DFT results

Within hybrid DFT (HSE06), MgCuAs in Pnma is found to have a calculated lowest direct bandgap of 0.65 eV.
Within DFT (r2SCAN), BaGd₂O₄ in Fd-3m is found to have a calculated lowest direct bandgap of 3.88 eV.
Cd₂O₆SrTe in P2₁ was studied in hybrid DFT (HSE06), where its calculated lowest direct bandgap equals 3.02 eV.
As₂Ba₂Hg in Pmm2 was studied in hybrid DFT (HSE06), where its calculated lowest direct bandgap equals 0.54 eV.
Within hybrid DFT (HSE06), CuGe₄P₃ in Pc is found to have a calculated lowest direct bandgap of 0.60 eV.
BaSc2OF6 in P4/mbm was studied in hybrid DFT (HSE06), where its calculated lowest direct bandgap equals 5.82 eV.
rock-salt rubidium hydride in Fm-3m was studied in hybrid DFT (HSE06), where its calculated lowest direct bandgap equals 3.90 eV. As measured, it has an optical gap of 4.91 eV (at an unstated temperature, by optical transmission).
InK₂NaP₂ in Ibam was studied in hybrid DFT (HSE06), where its calculated lowest direct bandgap equals 1.89 eV.
C₄O₇Zr₂ in Cmmm was studied in r2SCAN+rVV10, where its calculated lowest direct bandgap equals 2.81 eV.
Within HSEsol, CdGa₂Te₄ (cadmium gallium telluride) in I-42m is found to have a calculated lowest direct bandgap of 1.20 eV, a volumetric mass density of 5.80 g/cc and an energy relative to competing phases of 16 meV per atom. In experiments on CdGa2Te4 (defect chalcopyrite, I-4), the density is 5.77 g/cm³.
Within DFT-PBE, Cs₂I₆LaNa in P2₁/c is found to have a calculated lowest direct bandgap of 3.13 eV.
ferroelectric sodium nitrite was studied in DFT (r2SCAN), where its calculated lowest direct bandgap equals 3.03 eV. Experimentally, it has an optical gap of 3.14 eV (293 K).
AsSbTe₃ in R3c was studied in hybrid DFT (HSE06), where its calculated lowest direct bandgap equals 1.35 eV.
Within hybrid DFT (HSE06), Ba3Pb6As4S15 in R3m is found to have a calculated lowest direct bandgap of 2.53 eV and a calculated band gap with SOC of 2.12 eV.
Within hybrid DFT (HSE06), Li2ZnSnSe4 in Pc is found to have a calculated lowest direct bandgap of 2.60 eV. When it is measured, the band gap is 1.87 eV (monoclinic).
Within hybrid DFT (HSE06), BSb in P63mc is found to have a calculated lowest direct bandgap of 2.00 eV, a volumetric mass density of 6.19 g/cc and an energy relative to competing phases of 304 meV per atom.
Within DFT (r2SCAN), RbKYNbO5 in P4/nmm is found to have a calculated lowest direct bandgap of 4.04 eV.
Within hybrid DFT (HSE06), AsK in P2₁2₁2₁ is found to have a calculated lowest direct bandgap of 1.37 eV.
Within hybrid DFT (HSE06), CuHfSe₃Tl in Cmcm is found to have a calculated lowest direct bandgap of 1.27 eV.
BaAl2F8 in I4/mmm was studied in hybrid DFT (HSE06), where its calculated lowest direct bandgap equals 9.37 eV.
BaZrSe₃ (barium zirconium selenide) in Pnma was studied in hybrid DFT (HSE06), where its calculated lowest direct bandgap equals 1.37 eV.
Within hybrid DFT (HSE06), F₄LiOTa in I-4 is found to have a calculated lowest direct bandgap of 6.12 eV.
Cs₂HgO₄Sn in I-4 was studied in hybrid DFT (HSE06), where its calculated lowest direct bandgap equals 2.49 eV.
Within hybrid DFT (HSE06), F₃NaO₂Tl₂ in R-3m is found to have a calculated lowest direct bandgap of 1.75 eV.
Within HSEsol, Ag₂Br₆Pd in I4/m is found to have a calculated lowest direct bandgap of 1.36 eV, a volumetric mass density of 5.53 g/cc and an energy relative to competing phases of 45 meV per atom.
Within hybrid DFT (HSE06), 2H-LiNbS2 in P63/mmc is found to have a calculated lowest direct bandgap of 2.02 eV, a volumetric mass density of 4.37 g/cc and an energy relative to competing phases of -82 meV per atom.
Within hybrid DFT (HSE06), AgCdNaSe₂ in P3m1 is found to have a calculated lowest direct bandgap of 0.74 eV.
CuScSe₂ in P3m1 was studied in hybrid DFT (HSE06), where its calculated lowest direct bandgap equals 2.25 eV.
SnAsBr in P-3m1 was studied in hybrid DFT (HSE06), where its calculated lowest direct bandgap equals 1.49 eV.
K₃FeO₄ (potassium ferrate(V)) in Pnma was studied in r2SCANh, where its calculated lowest direct bandgap equals 1.82 eV and its volumetric mass density equals 2.95 g/cc.
Within hybrid DFT (HSE06), BiIMnSe₂ in C2/m is found to have a calculated lowest direct bandgap of 2.18 eV.
Within r2SCAN+rVV10, Ca₂IIr in R-3m is found to have a calculated lowest direct bandgap of 0.26 eV.